DFT results

We ran PBE on GaAuMg in P63/mmc, no. 194 and found that its density ρ is 8.78 g/cm3, its E_coh is 2.79 eV atom⁻¹ and its density of states at the Fermi level is 0.28 per eV per atom.
When B2 RuZr in Pm-3m, no. 221 (ε_biax = +3% in the (001) plane, all other strains zero) is calculated with PET-MAD-S 1.6 (machine-learned potential), the minimum optical phonon frequency ω_min at the Γ point (imaginary modes negative) is 146.8 cm⁻¹.
We ran MACE-MPA-0 (machine-learned potential) on natisite-type TiLi2GeO5 and found that its formation energy is -2.48 eV atom⁻¹.
When K2TeI4 in P4/mmm, no. 123 is calculated with HSE06, the calculated smallest valence-to-conduction band separation at the same k-point is 1.68 eV.
When NiCrB in Cmcm, no. 63 (spin-unpolarized) is calculated with r²SCAN, the formation energy is -0.20 eV atom⁻¹.
We ran r²SCAN on MnNi2GaH in P4/mmm and found that its maximum atomic magnetic moment μ_max is 3.01 μ_B, its spontaneous magnetization is 0.00 T, its Fermi-level spin polarization magnitude is 0.0 % and its lowest energy among non-FM spin configurations, referenced to FM is -49 meV per magnetic atom.
When In5CoLa in P4/mmm, no. 123 is calculated with r²SCAN, the density ρ is 7.77 g/cm3, the signed distance to the hull of all other phases (positive above) is 14 meV atom⁻¹, the E_coh is 3.28 eV atom⁻¹ and the density of states at the Fermi level is 0.44 per eV per atom.
We ran r²SCAN on NiTeO3 in Pnma and found that its maximum atomic magnetic moment μ_max is 1.63 μ_B, its spontaneous magnetization is 0.00 T and its lowest energy among non-FM spin configurations, referenced to FM is -40 meV per magnetic atom. Measurements on it find an ordered moment of 1.88 μB (for Ni, along b, 2.5 K, neutron powder diffraction).